GaCuPtMn (space group F$\bar{4}$3m) was studied in r2SCAN, where its N_3d(E$_{F}$) of Mn in states/(eV·Mn atom) equals 0.37, its N_5d(E$_{F}$) of Pt in states/(eV·Pt atom) equals 0.23, its N_3d(E$_{F}$) of Cu in states/(eV·Cu atom) equals 0.094, its N_4s(E$_{F}$) of Ga in states/(eV·Ga atom) equals 0.054 and its N_4p(E$_{F}$) of Ga in states/(eV·Ga atom) equals 0.31.
Cu$_{2}$UO$_{10}$P$_{2}$ (space group C2/m) was studied in r2SCAN+U, where its distance to the convex hull equals 0.0 meV atom⁻¹, its crystallographic density D$_{x}$ equals 4.99 g/cm3 and its spin-orbit-corrected formation energy per atom equals -2.347 eV/atom.
Within HSE06+D3, Ru$_{3}$Ba$_{4}$O$_{10}$ (space group Cmce) is found to have a cell parameter a of 5.714 Å, a b-axis length of 13.097 Å and a c-axis lattice parameter of 12.897 Å. In experiments on Ru3Ba4O10 (Cmce), a = 5.774 Å (single crystal, 300 K, single-crystal X-ray diffraction, on the paper's own axes).
Hg$_{3}$MgSe$_{4}$ (space group C2/m) was studied in evGW0@r2SCAN, where its calculated bandgap energy equals 0.8 eV.
Within r2SCAN, Sc$_{6}$Sb$_{5}$As (space group C2/m) is found to have a bare conduction-electron plasma energy E$_{p}$ of 2.64 eV, a position of the lowest plasmon resonance of 15.86 eV, a solar absorptance α$_{s}$ (opaque) of 56 %, a T$_{lum}$ (film thickness 10 nm) of 29 %, a hyperbolic window width of 0.00 eV and a mean ε2 over 800–2500 nm (interband only, no Drude term) of 11.
RbCsCO$_{3}$ (space group C2/c) was studied in r2SCAN, where its elastic tensor component C$_{44}$ equals -0.4 GPa, its elastic tensor component C$_{55}$ equals 5.5 GPa, its elastic tensor component C$_{66}$ equals 21.3 GPa, its elastic tensor component C$_{15}$ equals -6.8 GPa, its elastic tensor component C$_{25}$ equals -3.9 GPa and its elastic tensor component C$_{35}$ equals 0.0 GPa.
Within r2SCAN, RhCoMnSb (space group F$\bar{4}$3m) is found to have a Co–Sb nearest-neighbor distance of 2.67 Å, a Mn–Co nearest-neighbor distance of 2.67 Å and a Mn–Rh nearest-neighbor distance of 2.67 Å.
PtRh$_{3}$W (space group P$\bar{1}$) was studied in r2SCAN, where its V$_{zz}$(W) equals 7.66 ×10²¹ V/m² and its η$_{Q}$(W) equals 0.28.
Within r2SCAN, Zn$_{2}$CuLa (space group Cmcm) is found to have an imaginary part of the interband dielectric function at 0.5 eV of 69, an imaginary part of the interband dielectric function at 0.75 eV of 54, an imaginary part of the interband dielectric function at 1 eV of 41, an imaginary part of the interband dielectric function at 1.25 eV of 28, an imaginary part of the interband dielectric function at 1.5 eV of 28 and an imaginary part of the interband dielectric function at 2 eV of 30.
Within PBEsol, IrRuSc$_{2}$ (space group P4/mmm) is found to have a lowest zone-center optical phonon frequency (negative if imaginary) of 131.9 cm-1, a basal-plane resistivity due to electron-phonon scattering at 300 K of 4.016 μΩ·cm, a c-axis ρ$_{e}$-ph at 300 K of 3.596 μΩ·cm, an e-ph coupling constant of 0.131 and an electron MFP at 300 K of 28.09 nm.
A (100) slab of CoCaBaN$_{2}$ (space group C2/m) (N termination above Ba) was studied in r2SCAN (remark: The ionisation energy lies outside the usual range, so it may be wrong), where its unoccupied surface-state position below the conduction band edge equals 0.20 eV and its direction-averaged surface stress (tensile positive) equals 0.6 N/m.
Within r2SCAN, Ag$_{2}$Sr$_{3}$ (space group R$\bar{3}$) is found to have a phonon energy ħω below which 50% of the resistivity ρ(77 K) arises of 7.0 meV.